Computed values

O11Sn4W (P-1)
functional: Boltzmann equation in r²SCAN
wave-like tunneling fraction of the lattice thermal conductivity at 300 K from the Boltzmann transport equation with r2SCAN: 3.20 %
κL anisotropy (max/min) at 300 K from the r²SCAN phonon BTE: 1.77
smallest principal value of the lattice thermal conductivity tensor at 300 K calculated with the r²SCAN functional: 8.80 W/m-K
average frequency-normalised phonon linewidth at 300 K (Boltzmann transport, r2SCAN): 0.95 %
isotropic average of the lattice thermal conductivity tensor at 300 K (Boltzmann transport, r2SCAN meta-GGA): 12.42 W/m-K

chalcopyrite CuInS2 (I-42d), Ta substituting for Cu, 1 in 8
functional: r²SCAN+D3(BJ)
remark: doubtful: it includes the strain energy of another functional's geometry
substitution energy E_sub: 2.9 eV

Ag2Ca3Sb4Zn2 (P-3m1)
functional: r²SCAN+rVV10
mean Bader basin volume V_Bader of Ca: 14.8 Å3
mean Bader basin volume V_Bader of Ag: 24.0 Å3
mean Bader basin volume V_Bader of Zn: 18.6 Å3
mean Bader basin volume V_Bader of Sb: 37.5 Å3

INd3S8Si2 (C2/c)
functional: r²SCAN
Nd root mean square displacement (1D RMSD) at 298 K: 0.098 Å
Si root mean square displacement (1D RMSD) at 298 K: 0.089 Å
S root mean square displacement (1D RMSD) at 298 K: 0.100 Å
I root mean square displacement (1D RMSD) at 298 K: 0.140 Å

P-3m1 ZrTe2(0001) on Fm-3m BaSe(100)
functional: r²SCAN+rVV10
remark: this method failed a lab check: work of separation
ideal work of separation (W_sep): 0.388 J m-2

Mo13Ti2 (P-1)
functional: r²SCAN
resistivity–mean free path product along the worst axis: 11.2 ×10⁻¹⁶ Ω m²

amorphous Si0.802N0.198:H (19 at.% H, 2.004 g/cm3)
functional: r²SCAN+rVV10
remark: a learned potential made the glass
harmonic heat capacity at 100 K: 0.289 J/(g K)
harmonic heat capacity at 150 K: 0.464 J/(g K)
harmonic heat capacity at 200 K: 0.605 J/(g K)
harmonic heat capacity at 250 K: 0.714 J/(g K)
harmonic heat capacity at 300 K: 0.796 J/(g K)
harmonic heat capacity at 400 K: 0.908 J/(g K)

Ag3AuSe2 (I4132)
functional: r²SCAN
strongest infrared line wavenumber: 104 cm⁻¹
maximum IR mode intensity: 443 km/mol
total intensity of the IR-active modes: 683 km/mol
maximum polar-mode LO frequency ωLO: 214 cm⁻¹

As2Hg (P-3m1)
functional: r²SCAN+rVV10 shifted to the HSE06 gap
computed absorption onset energy minus bandgap: 1.24 eV
direct absorption onset at α = 10 μm⁻¹: 1.81 eV
direct contribution to the absorption coefficient at 589 nm: 31 per μm
ideal PCE at 0.5 μm absorber thickness (direct transitions only): 3.2 %

F2GeOSn (C2/m)
functional: r²SCAN+rVV10
avg. on-site spring constant k of Sn: 158 N/m
avg. on-site spring constant k of Ge: 225 N/m
avg. on-site spring constant k of O: 202 N/m
avg. on-site spring constant k of F: 71 N/m

NdSnZn (P63/mmc)
functional: r²SCAN
imaginary part of the interband dielectric function at 0.5 eV: 2.7
imaginary part of the interband dielectric function at 0.75 eV: 11
imaginary part of the interband dielectric function at 1 eV: 25
imaginary part of the interband dielectric function at 1.25 eV: 30
imaginary part of the interband dielectric function at 1.5 eV: 31
imaginary part of the interband dielectric function at 2 eV: 19

Sc2Te3 (Fddd), +1.2% shear strain between [100] and [001]
functional: GAM
E_strained − E_unstrained: 0.264 meV/atom
σ_shear: 0.222 GPa

Rb2CaPaSe4 (P2/m)
functional: r²SCAN+rVV10
computed minimum vertical gap between the valence and conduction bands: 0.84 eV
computed E_gap with SO coupling: 0.68 eV

C32H28Cl4CuN6O2 (P-1)
functional: r²SCAN+rVV10
dNN(N–Cu): 1.96 Å
dNN(Cu–Cl): 2.28 Å

GeO5Sc2 (C2/c), p-type transport
functional: HSE06+SOC
S at carrier concentration 1e+18 cm⁻³ and T = 300 K: 665 μV/K
S at carrier concentration 1e+19 cm⁻³ and T = 300 K: 466 μV/K
S at carrier concentration 1e+20 cm⁻³ and T = 300 K: 267 μV/K

DyRh2Zn20 (Fd-3m)
functional: r²SCAN
electron occupation of the 5d subshell per dysprosium atom: 3.5
DOS-weighted average of E − EF over occupied Dy 5d states: -2.12 eV
electron occupation of the 4d subshell per rhodium atom: 8.8
DOS-weighted average of E − EF over occupied Rh 4d states: -2.97 eV
electron occupation of the 3d subshell per zinc atom: 10
DOS-weighted average of E − EF over occupied Zn 3d states: -7.55 eV

S4SnY6 (Cmcm)
functional: r²SCAN
imaginary part of the interband dielectric function at 0.5 eV: 68
imaginary part of the interband dielectric function at 0.75 eV: 41
imaginary part of the interband dielectric function at 1 eV: 30
imaginary part of the interband dielectric function at 1.25 eV: 22
imaginary part of the interband dielectric function at 1.5 eV: 17
imaginary part of the interband dielectric function at 2 eV: 6.8

BMn2O4 (P21/c)
functional: HSE
electronic part of the relative permittivity (εel): 4.07
n: 2.02
birefringence magnitude: 0.190
sub-gap reflectivity R: 0.114
αe: 8.71 Å³ per formula unit

LaRhO3 (Pnma), at 300 K
functional: r²SCAN
lattice thermal conductivity κL: 6.2 W/m-K
monoisotopic lattice thermal conductivity: 6.2 W/m-K
phonon thermal conductivity κph in grains of size 100 nm: 4.3 W/m-K
lattice thermal diffusivity αL: 2.3 mm²/s
ρc_v: 2.66 MJ/(m³ K)
heat-capacity-weighted mean anharmonic linewidth relative to frequency (%): 2.1
experiment: thermal conductivity 1.5 W/(m K) (GdFeO3 type, polycrystal, 300 K)

MgSe2Zn (Cm), 300 K
functional: r²SCAN+rVV10
lattice thermal conductivity along the a axis: 12 W/m-K
κL along b: 13 W/m-K
κph ∥ c: 12 W/m-K

magnesium thioaluminate (I-4)
functional: r²SCAN
atomic volume: 22 Å³ per atom
experiment: MgAl2S4 (Pnma): volume 19.10 Å³/atom (diffraction)

Ti5Ge4 (Pnma)
functional: PBEsol+DMFT at 600 K with a fixed double counting
magnetic-ion share of the DMFT DOS at the gap edge where that share is smaller (0 if gapless or if a wide band sets the gap): 0.00 %

Na3S8Sc3Te (R-3m)
functional: HSE
computed minimum vertical gap between the valence and conduction bands: 2.56 eV
computed E_gap with SO coupling: 2.22 eV
computed lowest direct energy gap with spin–orbit effects: 2.49 eV

OPb2Se (P21/m)
functional: DD-r²SCANH with spin-orbit coupling
computed band-gap energy: 2.0 eV

Ca36RhN11Te18 (P321)
functional: HSEsol
E_form: -1.4 eV atom⁻¹

Ni4P3Y2Zn (P-4m2)
functional: r²SCAN
mean Bader basin volume V_Bader of Y: 14.0 Å3
mean Bader basin volume V_Bader of Ni: 12.6 Å3
mean Bader basin volume V_Bader of Zn: 12.7 Å3
mean Bader basin volume V_Bader of P: 17.2 Å3

Br12La7Re (R-3)
functional: r²SCAN+rVV10
magnetisation μ0M: 0.016 T
spin polarisation at the Fermi level: -89 %

BiLaPd4 (F-43m)
functional: r²SCAN
La 5d projected DOS at the Fermi level (states/eV per La atom): 0.73
La 4f projected DOS at the Fermi level (states/eV per La atom): 0.17
Pd 4d projected DOS at the Fermi level (states/eV per Pd atom): 1.00
Bi 6s projected DOS at the Fermi level (states/eV per Bi atom): 0.039
Bi 6p projected DOS at the Fermi level (states/eV per Bi atom): 1.69

Ba12In3O4 (Im-3)
functional: r²SCAN+rVV10
photon-energy span of the hyperbolic band: 0.00 eV
chroma in the L*a*b* color space: 1
lightness index L*: 68
a* value: -1
yellowness (b*): 0.0
lowest plasma energy Ep over electric-field directions: 1.71 eV

AlF6LiMg (P321)
functional: r²SCAN
unsigned quadrupole coupling constant (QCC) of Mg: 0.998 MHz
highest NQR transition frequency for Mg: 0.266 MHz

AsCl6KMn (P312)
functional: r²SCAN+U+rVV10
avg. Bader charge (K): 0.87 e
avg. Bader charge (Mn): 1.46 e
avg. Bader charge (As): 1.38 e
avg. Bader charge (Cl): -0.62 e

Ac4O4Se3 (Amm2)
functional: r²SCAN
ΔE(VB1–VB2): 0.00 eV